Simulation summary

| formula | symmetry | system | expt. | functional | remark | result |
|---|---|---|---|---|---|---|
| Be-doped (10^19.3 cm⁻³) InAs alloyed with 47% GaAs and grown at 500 °C with an anion share of 0.6 | - | - | - | r²SCAN | an upper limit | decimal logarithm of the compensation charge density in cm⁻³ 12 |
| GaAlO3 | R3m, #160 | +0.5% biaxial strain in the (0001) plane | GaAlO3 (alloy, R-3c): band gap = 6.45 eV (film, XPS energy-loss onset) | HSE06@PBE | - | calculated E_g^dir 3.613 eV |
| Pt2SeS | P-4m2, #115 | - | - | HSE06 with spin-orbit coupling | - | difference between the direct and fundamental band gaps (HSE06+SOC) 0.00 eV; HSE06 band gap reduction due to spin-orbit coupling -0.01 eV |
| TlFeCl4 | Cm | - | - | r²SCAN+U+rVV10 | - | theoretical density 4.17 g/cm³; energy above the convex hull of competing phases 61 meV per atom |
| NbO2(ClO2) | Ima2, #46 | - | - | r²SCAN+rVV10 | - | formation energy from the elements -1.51 eV/atom |
| K2PdRhF6 | P4/m, #83 | - | - | DFT-r2SCAN | - | net magnetic moment μ 0.00 Bohr magnetons per atom |
| K2Na8O5 | I4/mmm, #139 | - | - | DFT-PBE | - | net magnetic moment μ 0.00 Bohr magnetons per atom |
| Au3NbTe4 | P-43m, #215 | temperature: 300 | - | Boltzmann equation in r²SCAN | - | mean κ_lat at T = 300 K obtained by solving the phonon Boltzmann equation with r2SCAN force constants 2.54 W/(m K); lattice thermal conductivity along the least conductive direction at 300 K (BTE, r2SCAN) 2.54 W/(m K); κ_L anisotropy (max/min) at 300 K from the r²SCAN phonon BTE 1.00; mean ratio of phonon line width to phonon frequency at 300 K (DFT-BTE, r2SCAN) 3.1 %; off-diagonal share of the lattice thermal conductivity at 300 K from r2SCAN Boltzmann transport 2 % |
| BaCuO2 | Cmcm | - | - | DFT-r2SCAN | - | theoretical density 5.87 g/cm³; cohesive energy per atom 4.77 eV/atom |
| Sc2Sb2S3Te3 | Cm | sheet, 2 layers | - | PET-OMat-S+D3(BJ) (machine-learned potential) | - | energy of cleavage 0.37 J/m² |
| GaAlSb2 | P-4m2, #115 | - | - | DFT-r2SCAN | - | electron band mass 0.13 mₑ |
| GaAl3O6 | R3, #146 | - | - | a calculation of effective masses (r²SCAN on HSE06's structure, without spin-orbit coupling) | - | direction-averaged hole mass 3.04 mₑ; m*_DOS,e 0.40 mₑ; effective electron mass m_n* in the direction of lowest mass 0.40 mₑ; maximum directional electron effective mass 0.42 mₑ; interband spacing to the next-higher band at the electron band edge 3.41 eV; hole density-of-states effective mass 8.11 mₑ |
| Ta4AlC3 MAX phase | - | - | density = 13.2 g/cm³ (β (413 MAX phase), theoretical density from lattice parameters) | DFT-r2SCAN | - | theoretical density 12.76 g/cm³; energy above the convex hull of competing phases 2 meV per atom; density of states at the Fermi level 0.35 per eV per atom |
| Al2Cu | P-3m1, #164 | - | Al2Cu (I4/mcm): volume = 14.96 Å³/atom (diffraction) | SevenNet-0 (machine-learned potential) | - | atomic volume 14.6 Å^3/atom |
| RuCuAl2 | P4/mmm, #123 | - | - | DFT-PBEsol | - | single-crystal elastic constant C13 125.0 GPa; single-crystal elastic constant C33 251.4 GPa; single-crystal elastic constant C44 108.5 GPa; Poisson's ratio (Voigt–Reuss–Hill average) 0.274; isotropic aggregate V_P 6.485 km s⁻¹; aggregate shear-wave velocity V_S 3.618 km s⁻¹ |
| KLi2As | Pmmn | - | - | DFT-HSE06 | - | net magnetic moment μ 0.00 Bohr magnetons per atom |
| Li2PtSe2 | Immm, #71 | - | - | r²SCAN+rVV10 | - | atomic volume 20.8 Å^3/atom |
| Ca5P3H | P63/mcm, #193 | - | - | DFT-r2SCAN | - | formation energy from the elements -1.26 eV/atom |
| Cs2Rb2(N3)3Cl | Pn-3, #201 | - | - | DFT-r2SCAN | - | theoretical density 3.17 g/cm³; energy above the convex hull of competing phases 23 meV per atom; cohesive energy per atom 3.83 eV/atom |
| δ′-NbN | - | +2% biaxial strain in the (0001) plane, other dimensions held | - | DFT-PBE | - | DOS near E_F (about ±0.2 eV) 0.229 states/eV per atom; mean Fermi speed 4.452 10⁵ m/s; elastic strain energy 19.40 meV per atom; average of the two in-plane principal stresses (tension taken as positive) 14.39 GPa |
| Sr2Ca2SbBr5 | Immm, #71 | - | - | r²SCAN+rVV10 | - | net magnetic moment μ 0.00 Bohr magnetons per atom |
| Pd2SbHg | Fm-3m | neutral Sb vacancy, 32-atom cell | - | revPBE | - | DOS near E_F (about ±0.4 eV) 0.385 states/eV per atom |
| Sc2ON | Fd-3m, #227 | - | - | DFT-r2SCAN | - | theoretical density 4.46 g/cm³; energy above the convex hull of competing phases -7 meV per atom; cohesive energy per atom 6.69 eV/atom; density of states at the Fermi level 0.28 per eV per atom |
| Tl2SiF6 | Fm-3m, #225 | gap: HSE06, wavelength: 589, thickness: 500 | refractive index = 1.546 (powder, at 589 nm, grain immersion in white light) | r²SCAN with independent particles and HSE06's gap, at long wavelengths | - | long-wavelength refractive index (IPA) 1.64; static birefringence Δn (IPA) 0.000 |
| CsInSe2 | I4/mcm, #140 | - | - | DFT-HSE06 | - | calculated direct gap E_g^dir 2.70 eV |
| RbCaCl3 | Pm-3m | - | - | DFT-r2SCAN | - | bulk modulus K 27 GPa |
| EuBr2 | Fm-3m, #225 | - | - | r²SCAN+U, with Eu²⁺ and U = 5 eV | - | energy position of the first unoccupied 4f state from r²SCAN+U 11.1 eV; energy position of the topmost occupied 4f state from r²SCAN+U 0.7 eV |
| ThPd5 | P-62m | - | - | PBEsol with the coupling to phonons | - | Sommerfeld coefficient 5.46 mJ/(mol K²) |
| 3C-SiC | F-43m, #216 | - | - | PET-OMAD-S (machine-learned potential) | - | E − E(P63mc, form 1) -1.54 meV per atom |
| BN | F-43m, #216 | -1.2% uniaxial strain along [110] | BN (hexagonal (layered), P63/mmc): smallest direct gap = 6.42 eV (film, 300 K, photocurrent excitation spectroscopy) | WC | - | calculated E_g^dir 8.638 eV |
| C | Fd-3m | -1.6% biaxial strain in the (001) plane | unstrained C (Fd-3m): thermal conductivity = 2200 W/(m K) (300 K), thermal conductivity = 2400 W/(m K) (single crystal, 295 K); unstrained C (diamond, Fd-3m): thermal conductivity = 2000 W/(m K) | PET-OMat-S (machine-learned potential) | - | directionally averaged lattice thermal conductivity κ_L at 300 K 2531 W/(m K); basal-plane (⊥ c) lattice thermal conductivity at T = 300 K 2525 W/(m K); c-axis lattice thermal conductivity at 300 K 2544 W/(m K); Tr(κ_L)/3 at 300 K with zero isotopic mass variance 3548 W/(m K) |
| BaMgGa3 | I-4m2 | - | - | r²SCAN, from the optical spectrum | - | Drude plasma energy ħω_p 4.05 eV |